Simulation summary

r²SCAN+U+rVV10 predicts that TlMn3Br8 (R-3m) has a magnetisation of 0.50 T and a spin polarisation at Fermi level of -30 %.
r²SCAN+SOC predicts that α-cadmium(II) chromate has a valence spin splitting of 0.00 meV, a valence spin splitting coefficient α of 0.00 eV Å, a conduction spin splitting of 0.00 meV and a conduction spin splitting coefficient α of 0.00 eV Å.
r2SCAN predicts that epsilon-NiIn (P6/mmm) has a highest mode slope of 4.5 cm-1/GPa, a highest mode Gruneisen parameter of 2.17, a least Gruneisen parameter of modes from 50 cm-1 of -0.6 and a bulk modulus of 117 GPa.
r²SCAN+U gives silver manganese oxide (AgMnO₂) (C2/m, No. 12) a largest spin moment within a sphere of 3.35 μB.
HSE06+D3 gives As₂S₃ (arsenious sulfide) (Pnma, No. 62) a volume of 20.3 Å³ per atom. In experiments on As2S3 (P21/c), the volume is 23.38 Å³/atom (diffraction).
r2SCAN predicts that the (103) facet of hafnium tantalum carbide (HfTa₂C₂) (Immm, No. 71) (remark: on (103), O nearest to Hf and Ta, H to Hf) has a barrier to splitting adsorbed H2O in r2SCAN of 0.33 eV and a transition-state energy for splitting H2O in r2SCAN of -0.416 eV.
PBEsol+DMFT gives Ir5CoAl4 (P4/mmm) (+0.5% biaxial strain in the (001) plane) a largest lasting moment of a d shell in the paramagnet of 1.821 μB and a largest instantaneous moment of a d shell of 2.008 μB.
r²SCAN+rVV10 shifted to the HSE06 gap gives ZnK₂GeBr₆ (R3, No. 146) a refractive index at long wavelengths of 1.85, an electronic permittivity of 3.44, a refractive index at 589 nm of 1.92, a birefringence at long wavelengths of 0.075, a birefringence at 589 nm of 0.079 and a Abbe number of 17.